Pt (Fm-3m): calculated and measured properties

### Heat capacity at 300 K
| source | value | notes |
|---|---|---|
| DFT-PBE | 26.04 J/(K mol Pt) | calculated |
| DFT-PBEsol | 25.78 J/(K mol Pt) | calculated |
| DFT (r2SCAN) | 25.92 J/(K mol Pt) | calculated |
| PET-OMAD-S (machine-learned potential) | 24.75 J/(K mol Pt) | calculated |
| lab | 25.6 J/(mol K) | heat capacity, historical 1819 measurement |
| lab | 25.8 J/(mol K) | heat capacity, fcc, 273 K |
| lab | 25.3 J/(mol K) | heat capacity, fcc, 273 K |

### C12
| source | value | notes |
|---|---|---|
| DFT-PBE | 220.7 GPa | calculated |
| MS2 | 265 GPa | calculated |
| optB88-vdW | 220 GPa | calculated |
| PBE+D3 | 244 GPa | calculated |
| MEAM (force field) | 254.6 GPa | calculated |
| SevenNet-l3i5 (machine-learned potential) | 224.1 GPa | calculated |
| r2SCAN+rVV10 | 252.7 GPa | calculated |
| DFT (r2SCAN) | 243.4 GPa | calculated |
| DFT (LDA) | 272.7 GPa | calculated |
| SCAN | 269.6 GPa | calculated |
| PW91 | 217.5 GPa | calculated |
| DFT-PBEsol | 255.3 GPa | calculated |
| GFN1-xTB (tight binding) | 190.9 GPa | calculated |
| BEEF-vdW | 193 GPa | calculated |
| lab | 254 GPa | extrapolated to 0 K |